When HfRb$_{2}$CsBr$_{8}$ (P2/m) is calculated with r²SCAN+rVV10, the daylight transmittance of a 10 nm film is 98 %, the bandwidth of hyperbolic dispersion is 1.46 eV and the mean imaginary part of the interband dielectric function from 800 to 2500 nm is 0.00.
When Al$_{3}$FeZn$_{2}$O$_{8}$ (R-3m) is calculated with HSE06 hybrid DFT, the theoretical band gap is 3.73 eV.
We ran r²SCAN+rVV10 on the (011) surface of Sn2P2Se6 (P21/c) (ending in Se over Sn, from the bulk band edges) and found that its valence band maximum below the vacuum level is 5.52 eV.
We ran r²SCAN+rVV10 on InSe (C2/m) (calculated at 300 K) and found that its cubic-to-harmonic force ratio in percent at classical thermal displacements is 19, its four-phonon share of heat-carrying phonon scattering in per cent is 13 and its percent of lattice heat conduction due to interband phonon tunneling is 2.
We ran r²SCAN+U on MnZnP$_{2}$O$_{7}$ (P2$_{1}$/c) and found that its 44 component of the elastic stiffness tensor in Voigt notation is 48.5 GPa, its 55 component of the elastic stiffness tensor in Voigt notation is 58.3 GPa, its 66 component of the elastic stiffness tensor in Voigt notation is 50.0 GPa, its 15 component of the elastic stiffness tensor in Voigt notation is -18.3 GPa, its 25 component of the elastic stiffness tensor in Voigt notation is -22.7 GPa and its 35 component of the elastic stiffness tensor in Voigt notation is 10.8 GPa.
When 1L-WSeTe/1L-PtTeS is calculated with r²SCAN+rVV10 (remark: unreliable, as it has next to no gap), the adhesion energy is 17.7 meV Å⁻², the interlayer distance is 3.53 Å and the dipole-induced potential step at the interface is -0.638 eV.
When GaNi$_{3}$Mg$_{2}$ (R-3m) is calculated with r2SCAN meta-GGA, the spectral reflectance R(λ) at 450 nm is 50 %, the spectral reflectance R(λ) at 550 nm is 56 %, the spectral reflectance R(λ) at 633 nm is 64 % and the spectral reflectance R(λ) at 650 nm is 66 %.
We ran r2SCAN meta-GGA on LaSc5Ru4 (P4/mmm) and found that its 11 component of the elastic stiffness tensor in Voigt notation is 208 GPa, its 12 component of the elastic stiffness tensor in Voigt notation is 53.5 GPa, its 13 component of the elastic stiffness tensor in Voigt notation is 47.1 GPa, its 33 component of the elastic stiffness tensor in Voigt notation is 133 GPa, its 44 component of the elastic stiffness tensor in Voigt notation is 29.5 GPa and its 66 component of the elastic stiffness tensor in Voigt notation is 29.7 GPa.
When In$_{5}$Zn$_{3}$Ba$_{2}$ (P-4m2) is calculated with r2SCAN meta-GGA, the Ba-5d N(E$_{F}$) per eV per Ba atom is 0.57, the Zn-3d N(E$_{F}$) per eV per Zn atom is 0.008, the In-5s N(E$_{F}$) per eV per In atom is 0.048 and the In-5p N(E$_{F}$) per eV per In atom is 0.32.
We ran r²SCAN+rVV10 on zircon-type hafnium silicate (100) with an orthorhombic copper diselenide (101) overlayer and found that its minimum atom–atom distance between film and substrate is 2.16 Å and its interfacial dipole shift is -0.18 eV.
We ran r2SCAN meta-GGA on Bi$_{2}$Ni$_{4}$Zr$_{2}$HfSb$_{2}$ (I-42m) and found that its average self-force constant of Hf is 176 N/m, its average self-force constant of Zr is 191 N/m, its average self-force constant of Ni is 139 N/m, its average self-force constant of Bi is 156 N/m and its average self-force constant of Sb is 171 N/m.
We ran r²SCAN+U on NbTiCaSrO$_{6}$ (F-43m) and found that its interband imaginary permittivity ε″ at 3 eV is 0.21 and its interband imaginary permittivity ε″ at 5 eV is 3.9.
When Sr$_{2}$As$_{6}$O$_{11}$ (P1) is calculated with r2SCAN meta-GGA, the m*$_{DOS}$ (electrons) is 3.4 m0, the conduction band effective density of states N$_{c}$ at room temperature is 1.6e+20 cm^-3, the energy difference between the first and second conduction bands is 0.48 eV, the hole mass is 3.4 m0, the density of states effective mass of holes is 3.0 m0 and the effective density of states for holes at room temperature is 1.3e+20 cm^-3.
We ran r²SCAN+rVV10 on a-Zn$_{0.65}$Ga$_{0.35}$O$_{1.175}$ (remark: a learned potential made the glass) and found that its Born effective charge averaged over Ga atoms is 2.84 e, its Born effective charge averaged over O atoms is -2.01 e and its Born effective charge averaged over Zn atoms is 2.09 e.
We ran r2SCAN meta-GGA on SrMg3Cu2 (P6/mmm) and found that its bulk modulus B$_{0}$ is 45 GPa.
When RuLi$_{2}$NaH$_{5}$ (Immm) is calculated with r2SCAN meta-GGA, the electron m* (∥ a) is 0.19 m0 and the electron mass parallel to the b-axis is 4.9 m0.
When Co$_{2}$Ge$_{3}$Se$_{3}$ (R-3) is calculated with r2SCAN meta-GGA, the hole eff. mass (ab plane) is 0.26 m0 and the c-axis hole mass m$_{h}$,c is 0.25 m0.
When Pt$_{5}$FeTi$_{4}$ (P4/mmm) is calculated with r2SCAN meta-GGA, the Ti-3d N(E$_{F}$) per eV per Ti atom is 1.17, the Fe-3d N(E$_{F}$) per eV per Fe atom is 1.05 and the Pt-5d N(E$_{F}$) per eV per Pt atom is 0.25.
We ran r²SCAN+rVV10 on UCeH$_{2}$Cl$_{4}$ (P-6m2) and found that its theoretical band gap is 0.09 eV.
When Y6C3Se2S (C2/m) (+1.5% biaxial strain in the (001) plane, other dimensions held) is calculated with r2SCAN meta-GGA, the lowest optical-branch frequency at the BZ center (negative for an imaginary mode) is 113.0 cm^-1.
When Cu$_{5}$Pd (Cmmm) is calculated with r2SCAN meta-GGA, the bulk modulus B$_{0}$ is 167 GPa.
When B$_{18}$H$_{16}$S$_{2}$ (P2$_{1}$/c) is calculated with r²SCAN+rVV10 shifted to the HSE06 gap, the refractive index in the long-wavelength limit is 1.89, the optical permittivity ε$_{opt}$ is 3.58, the real refractive index (589 nm) is 1.94, the Δn (long-wavelength limit) is 0.160, the Δn at 589 nm is 0.185 and the reciprocal dispersive power is 29.
We ran r2SCAN meta-GGA on TlPb6BiNiSi6O21 (R32) and found that its shear elastic modulus is 32 GPa and its modulus of elasticity is 79 GPa.
When ErNd$_{2}$Cs$_{3}$Se$_{6}$ (C2/m) is calculated with r²SCAN+rVV10, the effective mass of electrons is 0.49 m0.
When Co$_{2}$LiO$_{4}$ (C2/c) is calculated with r²SCAN+U, the mass per unit volume is 4.96 g/cc and the formation energy ΔE$_{cp}$ relative to the most competing phases is 7 meV per atom.
When CuYPbTe$_{3}$ (Cmcm) is calculated with r²SCAN+rVV10, the m*$_{DOS}$ (electrons) is 1.2 m0, the conduction band effective density of states N$_{c}$ at room temperature is 3.2e+19 cm^-3, the energy difference between the first and second conduction bands is 0.25 eV, the hole mass is 0.56 m0, the density of states effective mass of holes is 0.80 m0 and the effective density of states for holes at room temperature is 1.8e+19 cm^-3.
We ran r²SCAN+rVV10 on C$_{14}$H$_{10}$CdO$_{6}$ (P2/c) and found that its cadmium electric field gradient (V$_{zz}$) is -9.31 ×10²¹ V/m² and its EFG asymmetry (Cd) is 0.17.
We ran r2SCAN meta-GGA on Sr$_{2}$SiS$_{8}$O$_{28}$ (P2$_{1}$/c) and found that its energy offset between the first and second valence bands is 0.00 eV.
When CuNi$_{8}$B$_{2}$ (C2/m) is calculated with r2SCAN meta-GGA, the ħω_p is 3.27 eV, the root-mean-square Fermi velocity is 2.02 ×10⁵ m/s, the λ × ρ$_{0}$ is 11.2 ×10⁻¹⁶ Ω m², the lowest plasma frequency ω$_{p}$ is 2.94 eV, the plasma frequency along the direction where it is highest is 3.48 eV and the figure of merit ρλ along the optimal transport axis is 10.3 ×10⁻¹⁶ Ω m².
When Al$_{2}$CaO$_{4}$ (P2$_{1}$) (compare: structure) is calculated with DFT-LDA, the V$_{0}$ (LDA) is 12.24 A^3/atom and the energy of formation ΔE$_{f}$ (DFT-LDA) is -3.363 eV atom⁻¹. In the lab, Al2CaO4 (P21/c) shows a volume of 12.76 Å³/atom (diffraction) and a formation enthalpy of -2326.3 kJ/mol, or -3.4444 eV/atom (298.15 K).
We ran HSE06 hybrid DFT on ordered Mg$_{0.8}$Cd$_{0.2}$Te (I-4) and found that its theoretical minimum vertical gap between the valence and conduction bands is 2.95 eV.
When RuThSi$_{3}$ (I4mm) is calculated with PBEsol + spin-orbit coupling, the Fermi velocity v$_{F}$ (rms) is 0.47 ×10⁶ m/s, the Allen–Dynes logarithmically averaged phonon energy is 20 meV, the Allen–Dynes root-mean-square phonon frequency ω$_{2}$ is 26 meV, the electron-phonon coupling constant λ times mean square phonon energy is 260 meV², the phonon energy at which the cumulative electron-phonon coupling λ(ω) reaches half its total is 19 meV and the maximum phonon energy is 53 meV.